DFT results

LaYPdCu in F-43m, (110) surface, 10.0 Å film
functional: PBEsol
work function φ: 2.9 eV

tetragonal PtFeW2 in #123
functional: r²SCAN
W 5d contribution to N(EF) in states per eV per W atom: 0.54
Fe 3d contribution to N(EF) in states per eV per Fe atom: 0.36
Pt 5d contribution to N(EF) in states per eV per Pt atom: 0.25

orthorhombic Ni2Sc2Ge in #71
functional: r²SCAN
remark: metallic, and in good metals electrons carry most of the heat
Pugh's ratio B/G: 2.80
longitudinal speed of sound: 5.59 km s⁻¹
vt: 2.75 km s⁻¹
vm: 3.09 km s⁻¹
characteristic Debye temperature Θ: 367 K
minimum lattice contribution to the thermal conductivity: 0.99 W m-1 K-1

rhombohedral UPa3Cs3S8 in #166
functional: r²SCAN+rVV10
hull distance: 48 meV per atom
atomisation energy per atom: 5.34 eV/atom
mass per unit volume: 5.69 g/cc
ΔEf with SOC: -1.763 eV/atom

triclinic C13H8BrNO3S in #2
functional: r²SCAN+rVV10 shifted to the HSE06 gap
calculated optical absorption onset relative to Eg: 0.03 eV
optical absorption edge at 10 μm⁻¹ (direct transitions only): 2.69 eV
direct absorption coefficient at 589 nm: 0.00 per μm
limiting efficiency of a 0.5-micrometre-thick solar cell based on the direct absorption spectrum: 10.2 %

tetragonal Zn2Ir2Co2TaTi in #115
functional: r²SCAN
bulk elastic modulus: 213 GPa

tetragonal Al8Fe4Ho in #139
functional: r²SCAN
volume-normalized absorption cross section of a small nanosphere in water (400–700 nm): 15 μm²/μm³
volume-normalized absorption cross section of a small nanosphere in water (700–1350 nm): 5.6 μm²/μm³

interface of CdxMg1−xS (x = 0.3125) with Ge, (110) orientation, at the in-plane lattice constant of Ge
functional: HSE06 + SOC
remark: this method failed a lab check: barrier for electrons
barrier height for electrons going from Cd0.3125Mg0.6875S to Ge: -0.116 eV

rhombohedral YOF in #166
functional: r²SCAN
VB1–VB2 splitting: 0.36 eV

D019 Mg3Y
functional: r²SCAN
dNN(Mg–Mg): 3.19 Å
shortest Y–Mg distance: 3.26 Å

monoclinic Pt3Pd3Na2GeSi3 in #6
functional: r²SCAN
magnetic moment per atom: 0.0 μB/atom

Ge3AsP2 in C2/m
functional: r²SCAN+rVV10
formation energy: 0.0 eV/atom

triclinic C21H17ClFN3O2 in #1
functional: r²SCAN+rVV10
cell volume per atom: 10 Å^3/atom
experiment: volume = 10.26 Å³/atom (100 K, diffraction)

orthorhombic In4IrRhLa2 in #38
functional: r²SCAN
average interband dielectric loss factor ε″ over the 800–2500 nm band: 25

Cs2Ni3S4 in P63/mmc, holes
functional: HSE06 + SOC
thermoelectric power at 300 K and a carrier density of 1e+18 cm⁻³: 630 uV/K
thermoelectric power at 300 K and a carrier density of 1e+19 cm⁻³: 431 uV/K
thermoelectric power at 300 K and a carrier density of 1e+20 cm⁻³: 233 uV/K
thermoelectric power at 300 K and a carrier density of 1e+21 cm⁻³: 59 uV/K

tetragonal CrPbF4 in #140
functional: r²SCAN+U
Nv at 300 K: 1.4e+21 cm⁻³
energy separation to the next valence band of the same spin: 0.00 eV
absolute VBM↑–VBM↓ separation: 2.09 eV

monoclinic Ni3CoSi4 in #11, P in dilute solid solution
functional: r²SCAN
remark: it replaces Si
solution enthalpy at the solid solubility limit: -0.02 eV
volume change ΔV: -0.6 Å³ per solute atom

rhombohedral Ca2PBr in #166
functional: HSE06
calculated direct band gap: 2.65 eV
calculated Eg (with SOC): 2.28 eV

cubic InNiSb in #216
functional: r²SCAN
density of states at the Fermi level with spin-orbit coupling: 0.34 per eV per atom

monoclinic Cu2Sr6N in #14
functional: r²SCAN
EFG Vzz (Cu): 2.37 ×10²¹ V/m²
(Vxx − Vyy)/Vzz at the Cu site: 0.28
absolute value of eQV_zz/h at the copper nucleus: 12.6 MHz
highest NQR transition frequency for Cu: 6.38 MHz
EFG Vzz (N): 0.66 ×10²¹ V/m²
(Vxx − Vyy)/Vzz at the N site: 0.78

monoclinic C14H12Ag2N2O4 in #15
functional: r²SCAN+rVV10
me* at 12° from c: 2.1 mₑ
electron mass in a direction 12° away from the perpendicular to the b–c plane: 4.8 mₑ

gahnite (Al2ZnO4), (1 0 0)-oriented surface, top layer half a layer of Zn, then 2 O, from the bulk band edges
functional: HSE06
surface IP: 7.3 eV

orthorhombic Sc3SiSe2 in #71
functional: PET-OMat-S (machine-learned potential)
bulk elastic modulus: 79 GPa

orthorhombic La3SbO7 in #63, at a temperature of 300 K
functional: r²SCAN
κL along a in a single 100 nm grain: 1.6 W m-1 K-1
lattice thermal conductivity κL of an individual 100 nm crystallite along the b axis: 2.0 W m-1 K-1
single-grain lattice thermal conductivity κl (c axis, 100 nm grain): 2.9 W m-1 K-1